Simulation summary

bcc sodium (under biaxial strain of +1% in the (110) plane, other dimensions fixed) was studied in GGA-PBE, where its DOS near EF (about ±0.2 eV) equals 0.461 states/eV per atom, its average vF equals 10.69 10⁵ m/s, its intraband plasma frequency ωp (isotropic average) equals 5.974 eV and its orientationally averaged ρλ figure of merit equals 14.20 10⁻¹⁶ Ω m². Experimentally, unstrained Na (bcc, Im-3m) has a plasma energy of 5.71 eV (optical).
Within GGA-PBEsol, rock-salt lanthanum antimonide in Fm-3m (biaxial ε∥ = -1%, (001) plane) is found to have a calculated energy band gap of 0.00 eV. When unstrained LaSb (NaCl type, Fm-3m) is measured, the band gap is 0 eV (a metal, no gap).
barium hexafluorogermanate (BaGeF₆) in R-3m was studied in r²SCAN, where its centroid of the occupied Ba p-projected density of states equals -8.51 eV.
Within r²SCAN, Mn₂FeNiCu in Cmmm is found to have a ρ_calc of 7.66 g/cc, an atomization energy per atom of 3.94 eV per atom and an electronic DOS g(EF) of 0.624 per eV per atom.
MgVFe4Si2 in P4/mmm was studied in GGA-PBEsol, where its ρ_calc equals 6.73 g/cc and its electronic DOS g(EF) equals 0.71 per eV per atom.
germanium monosulfide (GeS) in R3m was studied in GGA-PBEsol, where its cell volume per atom equals 19.2 A^3/atom. Experimentally, GeS (Pnma) has a volume of 20.54 Å³/atom (diffraction).
Within r²SCAN, Mg3Be4Ti2N6 in I4/mmm is found to have a ρ_calc of 3.16 g/cc, an energy above the convex hull of competing phases of 276 meV atom⁻¹, an atomization energy per atom of 4.95 eV per atom and an electronic DOS g(EF) of 0.08 per eV per atom.
Within GGA-PBE, θ-tantalum nitride is found to have a cell volume per atom of 10.9 A^3/atom. Measurements on it find a volume of 10.78 Å³/atom (diffraction).